tetragonal Cu2AuAl (P4/mmm)
functional: r²SCAN
mean net atomic charge of Cu from Bader analysis: -0.11 e
mean net atomic charge of Au from Bader analysis: -1.43 e
mean net atomic charge of Al from Bader analysis: 1.66 e

FeCo7Rh2 (P-1)
functional: r²SCAN
formation energy: 0.0 eV atom⁻¹

hexagonal Ba3Rh(CN)3 (P63/m), (11-20) surface plane, N (out of BaN) termination above Ba, CN, Ba (out of BaN) and BaCN, from the bulk band edges
functional: r²SCAN
surface ionization potential: 1.9 eV

Ca3Ga3TaSi2O14 (P321), holes
functional: r2SCAN + spin-orbit coupling
remark: The holes are so heavy that they may hop rather than move in bands, which the calculation assumes
thermoelectric power at 600 K and a carrier density of 1e+18 cm⁻³: 858 μV/K
thermoelectric power at 600 K and a carrier density of 1e+19 cm⁻³: 660 μV/K
thermoelectric power at 600 K and a carrier density of 1e+20 cm⁻³: 461 μV/K
thermoelectric power at 600 K and a carrier density of 1e+21 cm⁻³: 262 μV/K

La6MgAg5 (Immm)
functional: r²SCAN
CIELAB lightness L*: 78
CIELAB a*: -7
CIE 1976 b* coordinate: 6
chroma C*: 9

monoclinic C4H14N12O2 (P21/c)
functional: r2SCAN+rVV10
mean atomic volume: 8 Å^3/atom
measured: volume = 8.35 Å³/atom (173 K, diffraction)

hexagonal Bi2Ge3O9 (P63/m)
functional: GW (G0W0@r2SCAN)
computed band gap: 5.4 eV

rock salt barium sulfide (Fm-3m), N_S defect, in the growth that favours it most
functional: r2SCAN+rVV10 with HSE06 band edges
remark: further charges may be stable
formation energy at the VBM for charge state +3: -0.30 eV
formation energy at the VBM for charge state +2: -0.45 eV
formation energy at the VBM for charge state +1: 0.56 eV
formation energy at the VBM for charge state 0: 1.53 eV
formation energy at the VBM for charge state -1: 3.62 eV